At the PBEsol level, anatase TiO2 in No. 141 (uniaxial [001] strain of -0.8%) (remark: doubtful) shows a lattice thermal conductivity κ_L along c at 300 K of 6.538 W/m·K. Measurements on TiO2 (I41/amd) find a thermal conductivity of 4.3 W/(m K) (film, 345 nm, along c, 295 K, time-domain thermoreflectance).
At the r²SCAN level, SnPbTi2O6 in No. 107 shows a lattice thermal conductivity κ_L along c at 300 K of 2.261 W/m·K.
At the PBEsol level, Al4P2AsSb in No. 160 (remark: doubtful) shows a lattice thermal conductivity κ_L along c at 300 K of 13.79 W/m·K.
According to r²SCAN, MgZn6S7 in No. 160 (remark: doubtful) has a lattice thermal conductivity κ_L along c at 300 K of 16.46 W/m·K.